r2SCAN meta-GGA run on SnIn₂PdBa in I4mm, no. 107 finished: average Bader volume per Ba atom = 27.8 Å^3, average Bader volume per Pd atom = 25.4 Å^3, average Bader volume per In atom = 25.2 Å^3, average Bader volume per Sn atom = 32.1 Å^3
r2SCAN meta-GGA run on WSr₃N₄ in Pmn2₁, no. 31 finished: max. EO coefficient rij = 5.01 pm/V, (n³r)_max = 50.4 pm/V, highest n³r normalized by the relative permittivity in the field direction = 4.29 pm/V
r2SCAN with HSE06 band edges run on Ag2MgGeS4 in I-4, Ge on Mg's site, in the growth that favours it most (remark: further charges may be stable) finished: defect formation energy at mid-gap = 0.97 eV
r2SCAN+rVV10 shifted to the HSE06 gap run on Hg₂Cs₃Br₅Cl₂ in I4/mmm, no. 139 finished: refractive index at 589 nm (E ⊥ c) = 2.19, index of refraction for c-polarized light (589 nm) = 2.32
DFT (PBEsol) run on Nb5Ge4 in Pnma, (100) surface finished: E_vac − EF = 4.11 eV
HSEsol run on Ga₂RhMg₃ in Immm, no. 71, +2% uniaxial strain along [100] (remark: doubtful: it relaxed to a cell whose proportions differ from the given one's by over 8%) finished: minimum optical phonon frequency ω_min at the Γ point (imaginary modes negative) = 74.02 cm-1
r2SCAN+U+rVV10 run on RbBiNiBr6 in P312 finished: magnitude of the Ni spin magnetic moment with spin-orbit coupling = 1.66 μ_B, spin contribution to the total magnetic moment with SOC = 2.00 μB per formula unit
r2SCAN+rVV10 run on In(101) on top of CaTiO₃(100) (remark: this method failed a lab check: a work of adhesion's change between two substrates) finished: work of separation (WoS) = 0.61 J m-2, effective work of adhesion min(W_sep, 2γ_metal) = 0.61 J m-2, wetting angle θ = 80 degrees
r2SCAN+rVV10 run on Mo3VSe8 in Pmm2, neutral Mo vacancy (site 3 of 3), 24-atom cell, from the pure elements finished: defect formation enthalpy ΔHf = 5.59 eV
r2SCAN meta-GGA run on ZnPt₂Ti in I4/mmm, no. 139 finished: Vzz at the Ti nucleus = -0.56 ×10²¹ V/m², asymmetry parameter of the electric field gradient at Ti = 0.00, unsigned quadrupole coupling constant (QCC) of Ti = 3.35 MHz, Ti NQR frequency ν_NQR (highest line) = 0.717 MHz, asymmetry parameter of the electric field gradient at Zn = 0.00
r2SCAN+rVV10 with HSE06 band edges run on SrTeSe₂ in Pm, no. 6, Cl on the Se site (Cl_Se), site 2c at 0.51 0.25 0.14 finished: (+1/0) charge transition level above the VBM = 0.93 eV, (+1/0) charge transition level below the CBM = 0.01 eV
r2SCAN+rVV10 run on Tm₂GeI₂ in R3̄m, no. 166 finished: electron DOS mass mde = 1.8 m_0, conduction-band effective DOS at 300 K = 6.2e+19 cm⁻³, energy separation to the next conduction band = 2.46 eV, valence-band hole effective mass = 0.82 m_0, density of states effective mass of holes = 1.8 m_0, hole effective density of states (Nv) at 300 K = 6.1e+19 cm⁻³
r2SCAN meta-GGA run on MgSrGe₂O₆ in C2/c, no. 15, at 600 K finished: median mean free path of heat carriers = 17 nm, median speed of heat-carrying phonons = 3.0 km/s, median relaxation time of heat-carrying phonons = 4.7 ps
r2SCAN meta-GGA run on SnSrCs₂Te₄ in I4̄2m, no. 121, on the lattice of Rb2SrSnTe4 finished: minimum optical phonon frequency ω_min at the Γ point (imaginary modes negative) = 41.16 cm-1
r2SCAN+U shifted to the HSE06 gap run on Mo₅O₁₂F₃ in P1, no. 1 finished: static refractive index n(0) = 3.61, ion-clamped dielectric constant = 13.0, n at 589 nm = 1.97, birefringence in the long-wavelength limit = 1.435, birefringence at 589 nm = 0.945, direct absorption onset at α = 1 μm⁻¹ = 0.59 eV
r2SCAN meta-GGA run on La2AgGaS5 in Cmc21 finished: calculated energy gap of the non-polar reference = 1.21 eV
HSE06 hybrid DFT run on WLu₆O₁₂ in R3̄, no. 148 finished: mean atomic volume = 12.9 Å3/atom
HSE06 with r2SCAN's spin-orbit shift run on PdSe₂/MoO₃ van der Waals heterostructure (remark: unreliable, as it has next to no gap) finished: calculated band gap of MoO₃ = 3.04 eV, calculated band gap of PdSe₂ = 2.25 eV
r2SCAN meta-GGA run on Cd₄Se₃S in Pmn2₁, no. 31, (1 1 0) facet finished: E_surf = 0.34 J m-2
r2SCAN meta-GGA run on orthorhombic gadolinium ferrite finished: ΔEf = -2.76 eV atom⁻¹; vs experiment: formation enthalpy -1360 kJ/mol (298.15 K, solid-state electrochemical cells and DSC)
r2SCAN+rVV10 run on C₂PN₃Cl₄ in Cmcm, no. 63 finished: average Bader volume per C atom = 5.6 Å^3, average Bader volume per P atom = 4.7 Å^3, average Bader volume per N atom = 16.1 Å^3, average Bader volume per Cl atom = 30.8 Å^3
r2SCAN+rVV10 run on Ca₂SeBr₂ in P3̄m1, no. 164 finished: mh (∥ ab) = 1.0 m_0, hole effective mass along c = 24 m_0
MS0 run on Ag₂Pt₃ in P3̄m1, no. 164 finished: near-Fermi-level density of states (DOS, window half-width ≈ 0.2 eV) = 0.802 states/eV per atom
rev-vdW-DF2 run on CdSe in R3m finished: mean atomic volume = 29.6 Å3/atom; vs experiment: CdSe (P63mc): volume 28.05 Å³/atom (diffraction)